hexagonal YNb3S6(10-11) (#193), top layer Nb, then S, S, Nb, S and Y and, on the other side, top layer S, then S, Nb and S | r2SCAN | average surface energy 1.43 J/m2 | mean tensile surface stress averaged over in-plane directions 1.1 N/m
orthorhombic Ta3Mo5 (#71) | optB86b-vdW | ρ_calc 13.02 g cm⁻³ | E_hull (compound itself excluded from the hull) 2 meV per atom | DOS at the Fermi level 0.49 per eV per atom
Ca2OBrI (C2/m) | r²SCAN+D4 | min. optical phonon freq. at Γ (imag. as negative) 45.05 cm-1 | average high-frequency dielectric constant 3.327 | directionally averaged long-wavelength refractive index 1.824
monoclinic PbCu2O2 (#15) | MS2 | volume per atom 15 A^3/atom; vs experimental value: volume = 15.08 Å³/atom (diffraction)